{"formula": "α-tin monosulfide", "sg": "Pnma, orthorhombic", "measured": "smallest direct gap = 1.3 eV (orthorhombic, bulk)", "xc": "rev-vdW-DF2", "calculated smallest direct gap [eV]": 0.94}
{"formula": "SnMgLaH", "sg": "P4/nmm, tetragonal", "xc": "r2SCAN", "calculated Eg [eV]": 0.0}
{"formula": "PtOsMn2", "sg": "I4/mmm, tetragonal", "xc": "PBE", "average volume per atom [Å3/atom]": 14}
{"formula": "Ga5Co2Mg", "sg": "Pnnm, orthorhombic", "xc": "PBE", "net magnetic moment μ [μB/atom]": 0.0}
{"formula": "Na3OCl", "sg": "Pm-3m, cubic", "case": "(001) plane strained biaxially by +0.5%", "xc": "PBEsol", "calculated Eg [eV]": 2.1}
{"formula": "rock-salt lanthanum monosulfide", "sg": "Fm-3m, cubic", "case": "under biaxial strain of +2% in the (001) plane, other dimensions fixed", "measured": "unstrained LaS (Fm-3m): resistivity = 25 μΩ cm (295 K); unstrained LaS (NaCl type, Fm-3m): resistivity = 30 μΩ cm", "xc": "PBEsol", "basal-plane resistivity due to electron-phonon scattering at 300 K [uOhm cm]": 17.02, "phonon-limited resistivity along the c axis at 300 K [uOhm cm]": 14.80, "dimensionless electron–phonon coupling λel-ph": 0.388, "300 K electron mean free path [nm]": 7.362}
{"formula": "AgNaF4", "sg": "C2/m, monoclinic", "case": "along: 0 0 1", "xc": "r2SCAN", "ideal strength in tension [GPa]": 5.0, "critical strain at the ideal tensile strength [%]": 20}
{"formula": "ZnCaF4", "sg": "I4_1/a, tetragonal", "xc": "r2SCAN", "ρ [g/cm³]": 3.97, "formation energy ΔEcp relative to the most competing phases [meV atom⁻¹]": 13, "E_coh [eV/atom]": 4.56}